Calculated properties

formula  space group  case  theory  E<sub>f</sub> [eV atom⁻¹]  lab value
Rh<sub>2</sub>NiIn<sub>4</sub>  #139  -  HSE06  -0.44  -
Pb<sub>3</sub>Sn<sub>2</sub>S<sub>5</sub>  #71  -  PBEsol  -0.52  -
C13H8Cl2O  C2/c  -  r²SCAN+rVV10  -0.09  -
TiSnS<sub>3</sub>Te  #156  -  r²SCAN+rVV10  -0.86  -
Pd2Cu3In3  P-62m  -  SOGGA11  -0.20  -
K3LiU2S6  C2/m  -  r²SCAN+rVV10  -1.73  -
YSbS<sub>3</sub>  #11  -  PET-OMAD-S (machine-learned potential)  -1.21  -
Pb<sub>4</sub>S<sub>2</sub>SeTe  #8  -  PBEsol  -0.37  -
TaNb3S5Te3  P3m1  -  SCAN+rVV10  -0.91  -
MnInTaO<sub>6</sub>  #102  -  r²SCAN+U  -2.37  -
CdSb-type ZnSb  -  -  r²SCAN+rVV10  -0.05  formation enthalpy -3.6 kcal/mol, or -0.0781 eV/atom (298 K)
hexagonal Pd2Ge  P-62m  -  PBEsol  -0.58  -
ZnTa<sub>2</sub>O<sub>6</sub>  #150  -  r2SCAN  -2.78  -
AlVO<sub>4</sub>  #2  -  HSE06  -2.72  -
SrCaCdF<sub>6</sub>  #163  -  r2SCAN  -3.56  -
Ba<sub>3</sub>CuFe<sub>2</sub>O<sub>9</sub>  #164  -  r²SCAN+U  -1.95  -
2MC-Sb<sub>5</sub>O<sub>7</sub>I  -  -  PBE0  -1.21  -
Ba<sub>5</sub>Pu<sub>3</sub>O<sub>12</sub>  #189  -  r2SCAN  -3.17  -
HfZrS3Se  Pm  -  HSE06+D3(BJ)  -1.77  -
La4Sb3Te  I4/mmm  -  r²SCAN+rVV10  -1.64  -
SrCaCd2P3  Cm  -  PBEsol  -0.72  -
Sr<sub>2</sub>PtNpO<sub>6</sub>  #12  -  r2SCAN  -2.70  -
Cu6Si  R-3m  -  r2SCAN  -0.01  -
Mg<sub>14</sub>VZn  #187  -  r2SCAN  0.04  -
La<sub>2</sub>YCo<sub>2</sub>  #15  -  r2SCAN  0.04  -
Mg2ZnAl  P63/mmc  -  PET-OMat-S (machine-learned potential)  0.03  -
In<sub>0.75</sub>Ga<sub>0.25</sub>TaO<sub>4</sub>  #13  configurationally random alloy  r2SCAN  -2.64  -
NaAl<sub>11</sub>O<sub>17</sub>  #194  -  vdW-DF2  -3.31  -
In<sub>2</sub>H<sub>2</sub>SeS  #2  2 + 2 superlattice  rev-vdW-DF2  -0.34  -
BaYLiAg  #139  -  HSE06  -0.07  -
NdPO4  P21/c  -  vdW-DF3-opt2  -3.17  formation enthalpy -1965 kJ/mol (monazite, powder, 298.15 K, high temperature drop solution calorimetry)
La<sub>2</sub>Au<sub>5</sub>Al<sub>3</sub>  #72  -  r2SCAN  -0.77  -